DFT results

[r²SCAN+rVV10] monoclinic AgTcBr5 (C2/c): nearest-neighbour Tc–Br distance = 2.48 Å, nearest-neighbour Ag–Br distance = 2.76 Å
[r2SCAN] rhombohedral Yb6NpO12 (R-3): formation energy relative to the convex hull = 0.0 meV atom⁻¹, cohesive energy per atom = 6.12 eV per atom, mass per unit volume = 9.61 g/cm³, formation energy per atom including spin-orbit coupling = -3.505 eV per atom
[PBEsol+SOC] CoMn3Ni4 (P4/mmm), +2.4% uniaxial strain along [110] (remark: not the ground state): mean density of states in a window of roughly ±0.2 eV centred on EF = 1.359 states/eV per atom, maximum local spin moment = 1.737 μB, maximum absolute local orbital moment = 0.080 μB
[r2SCAN] (001)-oriented orthorhombic NbRhP surface (Pnma), Nb termination above P: surface energy per unit area = 2.23 J m⁻²
[HSE12s] orthorhombic TaTi3Mo4 (Pmmm): calculated bandgap = 0.00 eV
[r2SCAN] monoclinic NiRuSb4 (P2/m): 3d orbital population per Ni atom (occupied states) = 8.9, occupied Ni 3d band center relative to the Fermi level = -2.62 eV, 4d orbital population per Ru atom (occupied states) = 7.6, occupied Ru 4d band center relative to the Fermi level = -2.58 eV, 5s orbital population per Sb atom (occupied states) = 1.7, occupied Sb 5s band center relative to the Fermi level = -9.66 eV
[HSE06+D3] orthorhombic SrC2 (Cmce): dominant Raman peak frequency from the HSE06 hybrid functional = 1946 cm⁻¹, HSE06 differential Raman cross section per unit volume of the most intense peak above 50 cm⁻¹ = 462.6 10⁻⁹ per cm and steradian, HSE06 differential Raman cross section per unit volume summed over all non-LO lines above 50 cm⁻¹ = 777.5 10⁻⁹ per cm and steradian, fraction of the total integrated Raman intensity in the strongest peak (HSE06) = 59 %, HSE06 maximum zone-center phonon frequency without the non-analytical term correction = 1947 cm⁻¹; vs lab value: SrC2 (I4/mmm): highest zone-centre phonon = 1850 cm⁻¹ (powder)
[r²SCAN+DMFT at 600 K with a fixed double counting] hexagonal FeCo3Ni3 (P6_3/m): DMFT-calculated visible light transmission (VLT) through a 10 nm metal layer = 22 %, calculated paramagnetic-state gap in the dynamical mean-field theory calculation of optical properties = 0.0 eV, DMFT optical spectral weight below 0.5 eV relative to band theory = 73 %, absorption coefficient at a wavelength of 5000 nm from dynamical mean-field theory = 41.7 per μm, DMFT-calculated reflectivity R at λ = 5000 nm = 89 %, DMFT solar absorptance of a flat surface = 27.7 %